Calculated properties

Formula & Symmetry & System & experiment & Method & Remark & Result \\
\hline
Nb3Sb & Pm-3n & -2.4% uniaxial strain along [001] & unstrained Nb3Sb (Pm-3n): volume = 18.19 Å³/atom (diffraction) & DFT-PBEsol & - & volume 18 Å³/atom \\
BaRh6Sb4 & I4mm & - & - & DFT-r2SCAN & - & volume 20 Å³/atom \\
Pd2In3 & P-3m1 & - & - & DFT-r2SCAN & - & resistivity times mean free path, ρλ (along c) 19.57 10⁻¹⁶ Ω m² \\
PbI2 & P63/mmc & carriers: electrons & - & a thermal average over PBEsol's bands (fitted to HSE06's, with spin-orbit coupling) & - & electrons' conductivity mass on HSE06's bands 0.813 mₑ \\
Rb2CO2(C2O4) & P2/m & - & - & DFT-r2SCAN & - & net magnetic moment 0.0 μB/atom \\
KFeO2 & I-42d & - & - & DFT-r2SCAN & - & density 3.38 g/cm³; cohesive energy 4.60 eV/atom \\
Na2Mn(SO4)F2 & P-1 & element: Na & - & DFT-r2SCAN & - & energy above rivals once emptied of Na 31 meV per atom \\
AlB2-type ScB2 & - & (10-10)-plane biaxial strain: +1.6%, cell clamped out of plane & - & CHGNet 0.3.0 (machine-learned potential) & - & lowest optical phonon at the zone centre (negative if imaginary) 271.6 cm⁻¹ \\
AsSbSe2Te & - & sheet, bilayer, parallel stacking, Se over As & - & HSE06@PBE & doubtful & theoretical smallest direct gap 0.960 eV \\
Hf2CP & P-3m1 & - & - & DFT-PBEsol & - & lowest optical phonon at the zone centre (negative if imaginary) 129.2 cm⁻¹; resistivity from phonons at 300 K (in the basal plane) 78.96 μΩ cm; resistivity from phonons at 300 K (along c) 96.23 μΩ cm; electron-phonon coupling constant λ 1.180; electrons' mean free path at 300 K 2.248 nm \\
KB3O5 & C2/c & - & - & DFT-r2SCAN & - & density 2.40 g/cm³; energy above competing phases 28 meV/atom; cohesive energy 6.30 eV/atom \\
Al2Cr2S5 & P-3m1 & - & - & DFT-r2SCAN & - & largest atomic moment 3.41 μB; magnetisation 0.00 T; size of the spin polarisation at Fermi level 0.0 % \\
AgBi2O6 & P21/c & - & - & DFT-r2SCAN & - & largest atomic moment 0.45 μB; magnetisation 0.00 T; size of the spin polarisation at Fermi level 0.0 % \\
Sr2AgO3 & Immm & element: O & - & DFT-r2SCAN & - & mean screening shift of O 1s 0.36 eV \\
Ti2RePd & Fm-3m & - & - & DFT-PBE & - & density 10.46 g/cm³; energy above competing phases -13 meV/atom; cohesive energy 6.00 eV/atom; states at Fermi level 0.97 per eV per atom \\